Simulation summary

compound  method  highest Γ-point phonon frequency without LO–TO splitting (HSE06) [cm^-1]  IR intensity of the strongest mode (HSE06) [km/mol per formula unit]  summed intensity of all IR-active modes per unit volume with the HSE06 hybrid functional [km/mol per Å³]  HSE06 intensity of the strongest IR band as a share of the total IR intensity [%]  frequency ω of the mode with the highest IR intensity at the HSE06 level [cm^-1]  experiment
delafossite CuO2Rh  HSE06  712  1265  33.88  80  576  -
chalcopyrite copper gallium sulfide  HSE06  364  390  12.89  40  329  highest zone-centre phonon 372 cm⁻¹ (chalcopyrite, Raman spectroscopy)